HSE06 gives MnAsS4 (space group C2/m) a calculated band gap of 0.00 eV.
r²SCAN predicts that Al2Ge2O7 (space group C2/m) has a bulk modulus of 186 GPa.
r²SCAN gives Ga3RuCa3 (space group No. 12) a C44 of 30.6 GPa, a C55 of 23.3 GPa, a C66 of 32.7 GPa, a C15 of -3.6 GPa, a C25 of 2.5 GPa and a C35 of -3.4 GPa.
r2SCAN+rVV10 gives Ca2SiSe4 (space group Pnma) (at 300 K) a κL along a of 1.6 W/m·K, a κph ∥ b of 2.4 W/m·K and a lattice thermal conductivity along the c axis of 3.1 W/m·K.
r2SCAN+rVV10 predicts that a-InAlSiOx (In:Al:Si = 78:13:9) (remark: a learned potential made the glass) has an isochoric specific heat capacity from harmonic phonons at 100 K of 0.174 J/(g K), an isochoric specific heat capacity from harmonic phonons at 150 K of 0.254 J/(g K), an isochoric specific heat capacity from harmonic phonons at 200 K of 0.316 J/(g K), an isochoric specific heat capacity from harmonic phonons at 250 K of 0.363 J/(g K), an isochoric specific heat capacity from harmonic phonons at 300 K of 0.398 J/(g K) and an isochoric specific heat capacity from harmonic phonons at 400 K of 0.443 J/(g K).
r2SCANh gives Ga2MgPbN4 (space group No. 121) a calculated band gap of 1.54 eV.
r2SCAN+rVV10 gives C6H7BrClN (space group P-1) a conduction-band effective mass of 4.40 m_0.
r2SCAN+U+rVV10 gives FeMgBr4 (space group No. 12) an energy above the convex hull of 1 meV atom⁻¹ and a density of 4.25 g/cm^3.
optB86b-vdW gives KSi2P3 (space group C2/c) an a-axis length of 10.165 Å, a unit cell dimension b of 10.164 Å, a lattice constant c of 21.013 Å and an interaxial angle β of 96.94 °.
r²SCAN gives AlRu3La2 (space group No. 194) an interband contribution to ε2 at 0.5 eV of 82, an interband contribution to ε2 at 0.75 eV of 61, an interband contribution to ε2 at 1 eV of 55, an interband contribution to ε2 at 1.25 eV of 47, an interband contribution to ε2 at 1.5 eV of 34 and an interband contribution to ε2 at 2 eV of 27.
r2SCAN+U gives Ni2Fr3O4 (space group No. 11) a total spin mag. moment incl. SO coupling of 1.00 μB per formula unit.
r²SCAN predicts that Cr2WV3 (space group No. 123) has an avg. Im ε_inter for λ from 800 to 2500 nm of 30.
r2SCAN+rVV10 predicts that PuAc3Cs3S8 (space group No. 166) has an energy above the convex hull of 43 meV atom⁻¹, a cohesive energy per atom of 4.90 eV atom⁻¹, a density of 4.91 g/cm^3 and a DFT+SOC formation energy of -2.093 eV atom⁻¹.
Boltzmann equation in r2SCAN predicts that sulvanite NbCu3Te4 (space group No. 215) has a fraction of the phonon thermal conductivity carried by interband tunneling at 300 K (r2SCAN BTE) of 0.98 %, a ratio of maximum to minimum directional lattice thermal conductivity at 300 K from the Boltzmann transport equation with the r2SCAN functional of 1.00, a r2SCAN BTE phonon thermal conductivity κph in the direction of poorest heat conduction at 300 K of 5.01 W/m·K, a mean fractional phonon linewidth ⟨Γ/ω⟩ at T = 300 K from r²SCAN of 1.1 % and a κl,avg at T = 300 K (r²SCAN) of 5.01 W/m·K.
r²SCAN gives Ir3Rh2Mo3 (space group No. 71) an electron occupation of the 4d subshell per molybdenum atom of 5.1, an occupied Mo 4d band centre relative to EF of -3.16 eV, an electron occupation of the 4d subshell per rhodium atom of 8.2, an occupied Rh 4d band centre relative to EF of -3.19 eV, an electron occupation of the 5d subshell per iridium atom of 7.8 and an occupied Ir 5d band centre relative to EF of -3.62 eV.
r²SCAN predicts that Ba2Si (space group No. 225) has a B/G of 1.85, a longitudinal elastic wave velocity (vl) of 3.14 km/s, a transverse sound velocity of 1.76 km/s, an average sound velocity of 1.96 km/s, a Debye temperature θD of 167 K and a theoretical minimum κL of 0.30 W/m·K.
r2SCAN with HSE06 band edges gives oxygen-site nitrogen (N_O) in CaTe2O5 (space group No. 14) (Wyckoff site 4e at 0.2, 0.52, 0.85, growth conditions giving the lowest defect formation energy) an E_form (EF at midgap) of 3.16 eV.
r²SCAN predicts that IrMnCrSi (space group No. 216) has a real part of the dielectric function at 633 nm of 18 and an imaginary part of the dielectric function at 633 nm of 16.
LDA predicts that TaNTe (space group P4/nmm) has a calculated band gap of 0.00 eV.
r²SCAN gives CsYZn2Cl8 (space group R-3) a r2SCAN band gap without spin-orbit coupling of 4.30 eV.
PBEsol gives NiKO6I (space group No. 149) (-1.2% axial strain in the [0001] direction) (remark: doubtful) a reciprocal of the direction-averaged inverse hole effective mass of 4.237 m_0.
r2SCAN+rVV10 predicts that C7H10NO6P (space group P-1) has a volume per atom of 8.9 Å3/atom.
As measured, unstrained InN (P63mc) has a volume of 15.39 Å³/atom (diffraction). LDA predicts that B1 InN (-0.5% axial strain in the [111] direction) has a volume per atom of 12.3 Å3/atom.
r²SCAN predicts that Ca6GeO8 (space group Fm-3m) has a nearest-neighbour bond length d(Ge–O) of 1.97 Å and a nearest-neighbour bond length d(Ca–O) of 2.35 Å.